First-principles data

r²SCAN predicts that AlN (space group F-43m) has an a of 4.367 Å, a mass density of 3.269 g/cm³, a mean nearest-neighbour (NN) spacing of 1.891 Å, a d_min(N–first shell) of 1.891 Å and a first-shell N bond distance (max.) of 1.891 Å. Experiment gives AlN (F-43m) a = 4.38 Å (zincblende, 298 K). Experiment gives AlN (phase not stated) a density of 3.26 g/cm³ (298 K, hexagonal).

r²SCAN+rVV10 predicts that La6RhP2S3 (space group C2/m) has a L* value of 59, a color coordinate a* of -2, a b* of -7 and a CIELAB chroma C* of 8.

r²SCAN + SOC gives holes in Ag3In(PO4)2 (space group C2/m) a largest ratio of power factor to scattering time at 300 K of 11 ×10¹⁰ W/(m K² s), a largest ratio of power factor to scattering time at 600 K of 12 ×10¹⁰ W/(m K² s) and a largest ratio of power factor to scattering time at 900 K of 10 ×10¹⁰ W/(m K² s).

r²SCAN predicts that the (011) surface of Cu2GeSeS2 (space group Imm2) (outermost layer a half layer of Cu, subsurface S) has a workfunction of 4.3 eV.

LDA predicts that magnesium sulfide (MgS) (space group P42/mnm) has a volume per atom of 23 Å³ per atom. As measured, MgS (Fm-3m) has a volume of 17.61 Å³/atom (diffraction).

GFN1-xTB (tight binding) gives TiRh7 (space group Fm-3m) (biaxially strained by +2% in the (001) plane) a frequency of the lowest Γ-point optical mode (negative values denote imaginary frequencies) of 91.26 cm^-1.

r²SCAN predicts that La2RhIr3P4 (space group P-4m2) has an electronic density of states at the Fermi level N(E_F) of 0.50 per eV per atom.

r²SCAN + SOC gives WMoS4 (space group Cmm2) (remark: The undoped crystal's own electrons and holes change the coefficient by 10 μV/K or more up to 10¹⁸ per cm³ at 900 K, and the second set's often at heavier doping and lower temperature too. Those values hang on the gap, and on giving electrons and holes the same relaxation time. r2SCAN usually makes a gap too narrow. HSE06 gives these bands a gap of 1.49 eV) an undoped Seebeck coefficient at 600 K of -52 uV/K and an undoped Seebeck coefficient at 900 K of -32 uV/K.

r²SCAN predicts that the (100) surface of alpha-NbO2 (space group I41/a) (ending in O over O and Nb) has a workfunction of 3.8 eV.

LDA predicts that the (11-20) surface of In5NP4 (space group R3m) (4.0 Å film) has a calculated minimum direct band gap of 1.600 eV.

HSE predicts that the (001) surface of indium arsenide (InAs) (space group P42/mnm) (d_slab = 10.8 Å) has a calculated minimum direct band gap of 0.875 eV. When bulk InAs (sphalerite, F-43m) is measured, the band gap is 0.36 eV (at Γ).

r²SCAN+rVV10 predicts that tetragonal Si3Ge(110) [diamond structure (100)] on a tetragonal barium peroxide (001) substrate has a work of separation W_sep of 1.89 J m-2, a shortest interatomic distance across the interface of 1.55 Å and an interface dipole Δ of 0.374 eV.

r²SCAN predicts that Ni6RuPt (space group P4/mmm) has a Re(ε) at 633 nm of -13 and an imaginary part of the dielectric constant at a wavelength of 633 nm of 31.

r²SCAN gives ScHfNi2Sb2 (space group I-42d) a V_zz(Sc) of 0.09 ×10²¹ V/m², a Sc-site field-gradient asymmetry parameter of 0.00, a size of the Sc NMR quadrupolar coupling C_Q of 0.452 MHz, a highest Sc NQR frequency of 0.097 MHz, a V_zz(Hf) of -0.42 ×10²¹ V/m² and a Hf-site field-gradient asymmetry parameter of 0.00.

r²SCAN+rVV10 gives CsLiNd2S4 (space group Cmcm) an energy separation between the two highest valence bands of 0.00 eV.

r²SCAN+rVV10 predicts that RbMg4As2P (space group P4/mmm) has a calculated band gap of 1.6 eV.